Computed values

Task: estimate the GLLB-SC result for wurtz-stannite AgCd2GaS4 (biaxially strained by -4.5% in the (001) plane, cell otherwise fixed).
Answer: calculated minimum direct energy gap 2.479 eV
In experiments on unstrained AgCd2GaS4 (Pmn21), the band gap is 2.28 eV (single crystal, 297 K, optical absorption edge).

Q: What does r²SCAN+rVV10 give for amorphous Hf59Al36Zr5 oxide (remark: a learned potential made the glass)?
A: The κ_min (Cahill-Pohl, 300 K) is 1.0 W m-1 K-1, the high-temperature amorphous limit of thermal conductivity (Cahill–Pohl) is 1.2 W m-1 K-1, the longitudinal sound velocity v_l is 5.45 km/s and the shear sound velocity is 2.86 km/s.

Task: estimate the r²SCAN+rVV10 result for BaSe2S (#113) (remark: without LO-TO splitting).
Answer: ω_max(Γ) 364 cm⁻¹

Q: What does HSE06 + spin-orbit coupling give for holes in C4H6AgN3O3S (P-1) (remark: The holes are so heavy that they may hop rather than move in bands, which the calculation assumes)?
A: The absolute Seebeck coefficient S(T = 900 K) at doping level N = 1e+18 cm⁻³ is 821 uV/K, the absolute Seebeck coefficient S(T = 900 K) at doping level N = 1e+19 cm⁻³ is 622 uV/K, the absolute Seebeck coefficient S(T = 900 K) at doping level N = 1e+20 cm⁻³ is 424 uV/K and the absolute Seebeck coefficient S(T = 900 K) at doping level N = 1e+21 cm⁻³ is 222 uV/K.

Q: What does r²SCAN and HSE06 give for Cu(IO3)2 (P21) (remark: signs depend on the cell's orientation)?
A: The piezoelectric tensor component e14 is 0.13 C/m2, the piezoelectric tensor component e16 is 0.77 C/m2, the piezoelectric tensor component e21 is 0.80 C/m2, the piezoelectric tensor component e22 is 1.15 C/m2, the piezoelectric tensor component e23 is 0.86 C/m2 and the piezoelectric tensor component e25 is 0.16 C/m2.

Q: What does HSE give for Zn6S2Te3Se (#8)?
A: The volume is 24.9 Å3/atom.

Task: estimate the HSE result for Ca2Bi3 (#71).
Answer: frequency of the lowest Γ-point optical mode (negative values denote imaginary frequencies) 34.85 cm⁻¹

Q: What does r²SCAN+U give for ScMoO2 (C2/c)?
A: The separation of the two highest valence bands in the VBM spin channel is 0.44 eV.